## zinc blende BP, +1.2% biaxial strain in the (001) plane
GFN1-xTB (tight binding) results
calculated E_gap: 1.9 eV
measured: unstrained BP (F-43m): band gap 2.0 eV (300 K)

## Hg4SiS6 (space group #9)
r²SCAN+rVV10 results
calculated Kane energy at the minimum direct band gap: 2.41 eV

## RuMo (space group P-6m2)
optB88-vdW results
DOS near EF (about ±0.2 eV): 0.950 states/eV per atom
mean Fermi velocity ⟨vF⟩: 5.004 10⁵ m/s

## wurtzite CdTe (space group #186)
DFT (r2SCAN) results
calculated E_gap: 1.2 eV
measured: CdTe (wurtzite, P63mc): band gap 1.53 eV (nanostructure, micro-photoluminescence)